NaHg2 (P6/mmm): calculated and measured properties

Entropy at 300 K. Calculations give 158.8 J/(K mol NaHg2) with DFT-PBEsol. In the lab it is 42 cal/(mol K) (standard entropy, 298 K).

Lattice constant a. Calculations give 5.189 Å with DFT-PBE and 5.052 Å with DFT-PBEsol. In the lab it is 5.029 Å (modified AlB2 type).

Formation energy. Calculations give -0.252 eV/atom with DFT-PBE, -0.27 eV/atom with DFT-r2SCAN, -0.265 eV/atom with DFT-PBEsol and -0.246 eV/atom with PET-OMat-S (machine-learned potential). In the lab it is -75.32 kJ/mol, or -0.2602 eV/atom (formation enthalpy, powder, calorimetry), -78.24 kJ/mol, or -0.2703 eV/atom (formation enthalpy, powder, 291 K, calorimetry) and -75 kJ/mol, or -0.26 eV per atom (formation enthalpy, at room temperature).

Density. Calculations give 9.09 g/cm³ with DFT-PBE, 9.67 g/cm³ with DFT-r2SCAN and 10.06 g/cm³ with DFT-PBEsol. Measurements give 9.96 g/cm³ (modified AlB2 type, X-ray density from lattice parameters).

Lattice constant c. Calculations give 3.339 Å with DFT-PBE and 3.152 Å with DFT-PBEsol. Measurements give 3.23 Å (diffraction) and 3.23 Å (modified AlB2 type).

Band gap. Calculations give 0.00 eV with DFT-PBEsol, 0.00 eV with r2SCAN+D4+SOC, 0.00 eV with WC, 0.00 eV with LAK, 0.00 eV with DFT-PBE, 0.00 eV with PW91, 0.00 eV with DFT-r2SCAN, 0.00 eV with revPBE, 0.00 eV with rVV10 and 0.00 eV with DFT (LDA). Measurements give 0 eV (hexagonal, a metal, no gap).

Volume. Calculations give 25.47 Å³/atom with rVV10, 26.46 Å³/atom with CHGNet 0.3.0 (machine-learned potential), 23.25 Å³/atom with PET-OMAD-S (machine-learned potential), 24.29 Å³/atom with DFT-r2SCAN, 29.81 Å³/atom with LAK, 26.16 Å³/atom with PET-OMat-S (machine-learned potential), 21.98 Å³/atom with DFT (LDA), 23.35 Å³/atom with DFT-PBEsol and 25.8 Å³/atom with DFT-PBE. Experiment gives 23.58 Å³/atom (diffraction).